Calculated properties

- orthorhombic HfCuRbS3 [Cmcm]: PBE density 5.11 g/cm³, cohesive energy 4.59 eV/atom
- SiNCl [Pmmn]: r2SCAN+D4 (remark: without LO-TO splitting) highest zone-center phonon 831 cm-1
- cubic MoO3 [Pm-3m]: r2SCAN, of the electrons alone, at long wavelengths refractive index 3.440, birefringence 0.000 [expt.: MoO3 (Pnma): refractive index = 2.3]
- hexagonal Ir3Hf3GeSi2 [P-62m]: linear response in r2SCAN electron-phonon coupling λ 0.62
- hcp Zn [P6_3/mmc], +1.5% equibiaxial strain in (11-20): PBEsol lattice constant a 2.618 Å, density 7.437 g/cm³, mean distance to the nearest neighbour 2.578 Å, shortest distance from Zn to its first shell of neighbours 2.578 Å, strain normal to the (11-20) plane -0.568 % [expt.: unstrained Zn (distorted hcp, P63/mmc): density = 7.14 g/cm³ (298 K); unstrained Zn (hcp, P63/mmc): a = 2.665, c = 4.947 Å (298 K)]
- monoclinic Ga2O3 [Cc]: PBEsol volume 10.4 Å³/atom [expt.: Ga2O3 (C2/m): volume = 10.44 Å³/atom (273 K, diffraction)]
- greenockite (CdS), P = 2 GPa: PBE+D4 volume 24.4 Å³/atom [expt.: CdS (P63mc) at ambient pressure: volume = 25.12 Å³/atom (diffraction)]
- rhombohedral YKTe2 [R-3m]: r2SCAN hole mass (harmonic mean over directions) 0.355 m_e
- orthorhombic InBaKBr4 [I2_12_12_1]: r2SCAN with spin-orbit coupling spin splitting at the valence edge in r2SCAN 14 meV, spin splitting at the conduction edge in r2SCAN 3 meV, valley splitting of the valence edge in r2SCAN 0.000 meV
- trigonal CdAgTlSe2 [P-3m1]: r2SCAN+rVV10 density 7.23 g/cm³, cohesive energy 2.88 eV/atom
- rhombohedral AuAgSSe [R3m]: rSCAN calculated band gap 0.00 eV
- hexagonal Li5Ba [P6/mmm]: r2SCAN lowest optical phonon at the zone centre (negative if imaginary) 69.14 cm⁻¹, resistivity from phonons at 300 K (in the basal plane) 40.59 μΩ cm, resistivity from phonons at 300 K (along c) 21.44 μΩ cm, electrons' mean free path at 300 K 5.627 nm
- InAuPdSn [P3m1]: PBEsol resistivity at 300 K 11.7 μΩ cm
- rhombohedral B6P [R-3m], +1.2% equibiaxial strain in (0001): vdW-DF-C09 hole mass (harmonic mean over directions) 0.725 m_e
- rhombohedral RbSiF5 [R32]: r2SCAN calculated least direct gap 7.50 eV
- Sc3Te [Pm-3n]: PBE magnetic moment 0.00 μB/atom
- PtCd [P4/mmm]: r2SCAN width of the hyperbolic range of photon energy 0.00 eV, chroma C* 6, lightness L* 80, redness a* 1, yellowness b* 6, least plasma energy over polarisations 6.73 eV
- ThCr2Si2-type Co2BaAs2: PBE magnetic moment 0.19 μB/atom
- orthorhombic BeVSi [Pnma]: r2SCAN density 4.45 g/cm³, cohesive energy 4.74 eV/atom, states at Fermi level 0.51 per eV per atom
- β-AgI, P = 1 GPa: PBEsol change in volume -2.686 %
- monoclinic PtFe2CaO6 [C2/c]: HSE06 largest atomic moment 3.68 μB, magnetisation 0.00 T, lead of parallel spins over the best other order -212 meV per magnetic atom
- tetragonal PdCo2FeN [P4/mmm]: r2SCAN calculated band gap 0.00 eV
- tetragonal Ga2BeS4 [I-4]: r2SCAN+rVV10 volume 18.9 Å³/atom
- monoclinic AlBaF5 [P2_1/m]: r2SCAN density 4.40 g/cm³, cohesive energy 5.47 eV/atom [expt.: AlBaF5 (α, orthorhombic, P212121): density = 4.53 g/cm³ (powder)]